Researchers measured Li2AgSn (F-43m, 16 atoms per cell, Li2EX series) and found that its unit cell volume is 281.3 Å³.

When C4H8O2NBr (P212121, 64 atoms per cell, 90 K, diffraction) is measured, the unit cell volume is 638.7 Å³.

Researchers measured KNO3 (R3m, hexagonal axes, Z = 3, diffraction) and found that its unit cell volume is 238.7 Å³.

When MgCu2SiSe4 (Pmn21, Z = 2, 293 K, diffraction) is measured, the unit cell volume is 351.7 Å³.

When Al (Fm-3m, 4 atoms per cell, 99.971% purity) is measured, the unit cell volume is 66.41 Å³.

When Cs2TiCl6 (Fm-3m, 36 atoms per cell) is measured, the unit cell volume is 1071 Å³.

Researchers measured KYP4O12 (P21, 36 atoms per cell, 298 K, diffraction) and found that its unit cell volume is 469.7 Å³.

Researchers measured TaB2 (P6/mmm, Z = 1, diffraction) and found that its unit cell volume is 26.93 Å³.

When Cr2Ge2Te6 (layered rhombohedral, R-3, hexagonal axes, 30 atoms per cell, hexagonal setting, powder XRD) is measured, the unit cell volume is 828.5 Å³.

Researchers measured GaSe (β, P63/mmc, Z = 4) and found that its unit cell volume is 196.3 Å³.

When CsGdZnSe3 (Cmcm, Z = 4, 153 K, diffraction) is measured, the unit cell volume is 723.4 Å³.

Researchers measured EuScO3 (Pnma, Z = 4, diffraction) and found that its unit cell volume is 251.7 Å³.

When CsIO3 (R3m, hexagonal axes, Z = 3, 296 K, diffraction) is measured, the unit cell volume is 305.5 Å³.

Researchers measured KZnAs (P63/mmc, 6 atoms per cell, diffraction) and found that its unit cell volume is 158.6 Å³.

Researchers measured Li2Mg2S3O12 (Pbcn, 76 atoms per cell, diffraction) and found that its unit cell volume is 902.5 Å³.

When TlCuSe (P4/nmm, 6 atoms per cell, X-ray diffraction) is measured, the unit cell volume is 136.9 Å³.

When CsGaTe2 (C2/c, Z = 16, diffraction) is measured, the unit cell volume is 2458 Å³.

When Yb3Se4 (Pnma, Z = 4, diffraction) is measured, the unit cell volume is 718 Å³.

Researchers measured Th2Pd (I4/mcm, Z = 4) and found that its unit cell volume is 318.6 Å³.

When CdO (Fm-3m, Z = 4, diffraction) is measured, the unit cell volume is 103.5 Å³.

Researchers measured Pb3P2S8 (cubic, P213, Z = 4) and found that its unit cell volume is 1309 Å³.

Researchers measured Li2MnHfF8 (Li2CaUF8 type, I-4, 24 atoms per cell) and found that its unit cell volume is 262.4 Å³.

Researchers measured PtSe2 (Cd(OH)2 type, P-3m1, Z = 1, 293 K, X-ray powder diffraction) and found that its unit cell volume is 61.15 Å³.

Researchers measured NaB6H30C6IN12 (R-3, hexagonal axes, 168 atoms per cell, diffraction) and found that its unit cell volume is 1803 Å³.

When Zr3SnC2 (P63/mmc, 12 atoms per cell, polycrystal) is measured, the unit cell volume is 194.2 Å³.

When CeN (Fm-3m, Z = 4, powder) is measured, the unit cell volume is 126.7 Å³.

Researchers measured CuGaSe2 (chalcopyrite, I-42d, 16 atoms per cell) and found that its unit cell volume is 347.5 Å³.

When Cs2NaBiCl6 (Fm-3m, 40 atoms per cell, 298 K, diffraction) is measured, the unit cell volume is 1275 Å³.

When Cd4Cu7As (Pnnm, 24 atoms per cell, 293 K, diffraction) is measured, the unit cell volume is 358.4 Å³.

Researchers measured Sr2PdO3 (Immm, 12 atoms per cell, diffraction) and found that its unit cell volume is 180.7 Å³.

Researchers measured CaH12S2O9 (P-1, 48 atoms per cell, 293 K, diffraction) and found that its unit cell volume is 461.3 Å³.

Researchers measured Sr2PdO3 (orthorhombic Sr2CuO3 type, Immm, 12 atoms per cell, 295 K, powder XRD) and found that its unit cell volume is 180.2 Å³.